DFT results

Within PBEsol, YAgO$_2$ in P6$_3$/mmc is found to have a mass density of 5.886 g/cm³, a nearest-neighbor distance averaged over all atoms of 2.090 Å, a lattice parameter along the a axis of 3.488 Å, a lattice constant c of 12.25 Å and a mean distance between the yttrium site and the 6 closest atoms of 2.262 Å. Within HSE06, the In-vacancy pair (In$_{Sn}$–Vac$_{O}$) in romarchite (tin monoxide) is found to have a complex binding energy for (In$_{Sn}$–Vac$_{O}$)$^{•}$ formed from In$_{Sn}$′ + Vac$_{O}^{••}$ (> 0 is attractive) of 0.59 eV and a complex binding energy for (In$_{Sn}$–Vac$_{O}$)′ formed from In$_{Sn}$′ + Vac$_{O}^{×}$ (> 0 is attractive) of 0.09 eV. LiAlSi in F-43m was studied in derived from r2SCAN and from AFQMC on cohesion (with the RPA's size correction), where its volumetric cohesive energy from auxiliary-field quantum Monte Carlo equals 0.2067 eV/Å³. Within r2SCAN+rVV10, a fcc silver(111)/trigonal CaCd$_2$P$_2$(0001) stack is found to have a shortest interatomic distance across the interface of 2.72 Å and a dipole-induced potential shift at the interface of 0.678 eV. The (001) surface of K4Ru2OCl10 in I4/mmm (ending in half a plane of K over Cl) was studied in r2SCAN+rVV10, where its half the trace of the surface stress tensor (tensile positive) equals -0.1 N/m. Within r2SCAN, La$_4$Cu$_4$O$_4$SeS$_3$ in P4mm is found to have a largest thickness-shear coupling k² of 0.3 %, a maximum clamped-film piezoelectric constant e$_{31}$,f of 0.14 C/m2 and a maximum thin-film energy harvesting figure of merit of 0.1 GPa. Within r2SCAN+rVV10, SiSeS in Cmmm is found to have a S quadrupolar coupling constant C$_Q$ (absolute value) of 23.0 MHz and a highest nuclear quadrupole resonance frequency of sulfur of 12.2 MHz. Within r2SCAN+rVV10, Ge$_2$TeI$_2$ in R$\bar{3}$m is found to have a conduction-band effective mass parallel to the ab plane of 0.43 m_e and an electron mass parallel to the c-axis of 3.1 m_e. a-HfO$_2$–TiO$_2$–ZrO$_2$ (51 mol% HfO$_2$, 35 mol% TiO$_2$, 14 mol% ZrO$_2$) was studied in r2SCAN+rVV10 (remark: a learned potential made the glass), where its ρ equals 7.08 g/cm³. Within PBEsol, iron(III) niobate (FeNbO$_4$) in Pnc2 (remark: not the ground state) is found to have an atomic volume of 10.8 Å3/atom. In the lab, FeNbO4 (P2/c) shows a volume of 10.82 Å³/atom (diffraction). Within r2SCAN, CuHg$_2$BSe$_4$ in I$\bar{4}$ is found to have a bulk elastic modulus of 67 GPa. Within HSE06 + SOC, hole carriers in BiMgTeO$_6$ in P$\bar{3}$1c is found to have a (PF/τ)_max (300 K) of 8.7 ×10¹⁰ W/(m K² s), a (PF/τ)_max (600 K) of 5.5 ×10¹⁰ W/(m K² s) and a (PF/τ)_max (900 K) of 2.7 ×10¹⁰ W/(m K² s). Within EAM (force field), Zr$_3$Ag$_3$Cu$_2$ in P$\bar{6}$2m (remark: doubtful: it relaxed to a cell whose proportions differ from the given one's by over 8%) is found to have a second-order elastic constant C$_{44}$ of 52.86 GPa, a Voigt-Reuss-Hill Poisson ratio ν$_{VRH}$ of 0.376, a v$_L$ (polycrystal) of 4.456 km s⁻¹, a transverse sound velocity v$_t$ of the polycrystalline aggregate of 1.984 km s⁻¹ and an elastic Debye temperature θ$_D$ of 254.5 K. Within r2SCAN, Mn$_2$PtNi$_3$ in P4/mmm is found to have a theoretical bandgap of 0.00 eV. Within r2SCAN, Ta6Rh5Ir in Immm is found to have an imaginary part of the interband dielectric function at 0.5 eV of 44, an imaginary part of the interband dielectric function at 0.75 eV of 23, an imaginary part of the interband dielectric function at 1 eV of 17, an imaginary part of the interband dielectric function at 1.25 eV of 13, an imaginary part of the interband dielectric function at 1.5 eV of 13 and an imaginary part of the interband dielectric function at 2 eV of 23. Within r2SCAN, potassium cuprate(III) (KCuO$_2$) in Cmcm is found to have a shear modulus G of 19.2 GPa, a Young's modulus of elasticity of 49.8 GPa, a Poisson's ratio of 0.30, a mass density of 3.24 g/cm³, an inverse volume compressibility of 28.4 GPa and an elastic anisotropy index Aᵁ of 5.6. Within r2SCAN, Sc$_2$Ag$_2$Ga$_3$ in Cmcm is found to have a Sc-3d N(E$_F$) per eV per Sc atom of 1.06, an Ag-4d N(E$_F$) per eV per Ag atom of 0.11, a Ga-4s N(E$_F$) per eV per Ga atom of 0.028 and a Ga-4p N(E$_F$) per eV per Ga atom of 0.46. Within HSE06, MgPt$_3$O$_6$ in Cmmm is found to have an ion-clamped dielectric constant of 7.71, a real part of the refractive index of 2.78, a linear birefringence of 0.481, a sub-gap reflectivity R of 0.221 and an electronic polarizability of 18.5 Å³ per formula unit. Within r2SCAN with HSE06's shift, a-ZnO–Ga$_2$O$_3$–ZrO$_2$ (65.5 mol% ZnO, 17 mol% Ga$_2$O$_3$, 17.5 mol% ZrO$_2$) (remark: a learned potential made the glass) is found to have an index of refraction at 633 nm of 2.007. Within r2SCAN, La$_6$AgIn$_5$ in Cmmm is found to have a distance between the nearest lanthanum and silver atoms of 3.37 Å and a distance between the nearest lanthanum and indium atoms of 3.37 Å. Within r2SCAN with HSE06 band edges, a native Sc interstitial in wolframite-type scandium niobate in P2/c is found to have a zero-phonon line (ZPL) for hole capture at q = +2 of 3.65 eV and an average phonon energy for hole capture in charge state +2 of 76 meV. Substitutional N on the O site in orthorhombic bismuth triborate (crystallographic site 4a located at 0.02, 0.87, 0.73) was studied in r2SCAN with HSE06 band edges, where its ε(0/+) − E$_v$ equals 0.78 eV, its E$_c$ − ε(0/+) equals 4.59 eV, its ε(-/0) − E$_v$ equals 2.01 eV and its E$_c$ − ε(-/0) equals 3.36 eV. ordered Mg$_{0.75}$Zn$_{0.25}$Cu$_2$ in R3m was studied in r2SCAN, where its imaginary part of the interband dielectric function at 0.5 eV equals 137, its imaginary part of the interband dielectric function at 0.75 eV equals 32, its imaginary part of the interband dielectric function at 1 eV equals 14, its imaginary part of the interband dielectric function at 1.25 eV equals 7.4, its imaginary part of the interband dielectric function at 1.5 eV equals 4.5 and its imaginary part of the interband dielectric function at 2 eV equals 9.7. Within r2SCAN, ScZr$_2$Ga$_9$ in P4/mmm is found to have an average Sc Bader charge of 1.40 e, an average Zr Bader charge of 1.29 e and an average Ga Bader charge of -0.44 e.